[r2SCAN+U] gadolinium orthoferrite (Pnma): shear modulus = 87.8 GPa, Young's modulus = 228 GPa, Poisson ratio = 0.30, density = 7.51 g/cm³, hydrostatic bulk modulus = 191 GPa, universal anisotropy index = 0.12 [measured: density 7.531 g/cm³ (perovskite, from unit-cell volume), bulk modulus 182 GPa (GdFeO3-type perovskite, isothermal, from high-pressure compression)]
[r2SCAN meta-GGA] La2NiRh4Sn3 (P-4m2): magnetisation = 0.036 T, spin polarisation at Fermi level = -17 %
[r2SCAN meta-GGA] Ca2Ru2Ga3 (C2/m): shear modulus = 35.6 GPa, Young's modulus = 92.7 GPa, Poisson ratio = 0.30, density = 5.93 g/cm³, hydrostatic bulk modulus = 72.2 GPa, universal anisotropy index = 2.6
[MACE-MPA-0 (a learned potential that was trained on PBE), at its own relaxed structure and not DFT's] alpha-tin selenide: formation energy = -0.45 eV/atom [measured: formation enthalpy -0.4662 eV/atom]
[r2SCAN+rVV10] Cs2Ac2US6 (C2/m): site moments (U) = 1.90 μB
[r2SCAN meta-GGA] RbNa2CrH6 (Pnnm): formation energy = -0.24 eV/atom
[r2SCAN meta-GGA] BaGdO3 (R-3c): mean spins with what they induce (Gd) = 5.99 μB
[PBEsol+U] Mg5MnS6 (C2/m): largest spin moment on one atom = 4.558 μB
[HSE06 hybrid DFT] NiSiF6·6H2O (R-3): calculated band gap = 6.77 eV
[r2SCAN meta-GGA] K2AgAuF6 (I4/mmm): electron density of states mass = 3.6 m_e, effective density of conduction states at 300 K = 1.7e+20 per cm³, distance to the next conduction band = 3.08 eV, hole mass = 1.1 m_e, hole density of states mass = 3.3 m_e, effective density of valence states at 300 K = 1.5e+20 per cm³
[HSE06 + spin-orbit coupling] AlxGa1−xN (x = 0.5)/InxGa1−xN (x = 0.1875) heterostructure grown on GaN(0001): electron barrier from the first layer into the second = -1.104 eV, calculated first layer's gap = 4.121 eV, calculated second layer's gap = 2.385 eV
[HSE06 hybrid DFT] (001)-oriented Li2La2Ti3O10 surface (I4/mmm), outermost layer a half layer of Li, subsurface O, from the bulk band edges: surface ionization energy = 6.47 eV
[r2SCAN meta-GGA] Ca3FeN3 (P63/m), at 600 K: lattice thermal conductivity (a) = 2.7 W/(m K), lattice thermal conductivity (b) = 2.7 W/(m K), lattice thermal conductivity (c) = 4.0 W/(m K)
[r2SCAN meta-GGA] Ti5Ta2Nb4 (C2/m): states at Fermi level with spin-orbit coupling = 1.45 per eV per atom, cohesive energy with spin-orbit coupling = 5.73 eV/atom
[r2SCAN meta-GGA] CsTe2O6 (R-3m): electron Frohlich coupling = 1.25, electron polaron binding = 63 meV, electron polaron mass = 0.36 m_e, hole Frohlich coupling = 2.37, hole polaron binding = 124 meV, hole polaron mass = 1.7 m_e
[r2SCAN meta-GGA] Zr2Ta3Si4 (P21/c): mean Bader basin volume (Zr) = 14.3 Å³, mean Bader basin volume (Ta) = 15.4 Å³, mean Bader basin volume (Si) = 18.4 Å³
[r2SCAN meta-GGA] Ta3Mo4 (R-3m): electrons per atom (filled shells, Ta 5d) = 3.9, band centre from the Fermi level (filled shells, Ta 5d) = -2.23 eV, electrons per atom (filled shells, Mo 4d) = 5.3, band centre from the Fermi level (filled shells, Mo 4d) = -2.23 eV
[r2SCAN meta-GGA] ZrNb2AlB8 (P6/mmm): electrons per atom (filled shells, Zr 4d) = 3.0, band centre from the Fermi level (filled shells, Zr 4d) = -4.09 eV, electrons per atom (filled shells, Nb 4d) = 4.0, band centre from the Fermi level (filled shells, Nb 4d) = -4.18 eV, electrons per atom (filled shells, Al 3p) = 1.4, band centre from the Fermi level (filled shells, Al 3p) = -8.69 eV
[r2SCAN+rVV10] PbxHg1−xTe (x = 0.633) (Fm-3m), random alloy: formation energy = -0.31 eV/atom
[r2SCAN meta-GGA] Sr2Pd4AgGe3 (P-4m2): states at the Fermi level per eV per atom of its element (Sr 4d) = 0.40, states at the Fermi level per eV per atom of its element (Pd 4d) = 0.28, states at the Fermi level per eV per atom of its element (Ag 4d) = 0.063, states at the Fermi level per eV per atom of its element (Ge 4s) = 0.046, states at the Fermi level per eV per atom of its element (Ge 4p) = 0.63
[r2SCAN+U] NiPdTeO6 (P42nm): hole mass (in the ab plane) = 8.1 m_e, hole mass (along c) = 17 m_e
[r2SCAN meta-GGA] Ti3Ta3C5 (Cm): bulk modulus = 244 GPa
[HSE06 hybrid DFT] Pb2TiPoO6 (R3m): calculated least direct gap = 4.27 eV, calculated band gap with spin-orbit coupling = 3.50 eV, density = 8.42 g/cm³, energy above competing phases = 74 meV/atom
[r2SCAN+U] NixMn1−xWO4 (x = 0.75) (P2/c), random alloy: mean nearest neighbour distances (Ni–O) = 2.07 Å, mean nearest neighbour distances (Mn–O) = 2.14 Å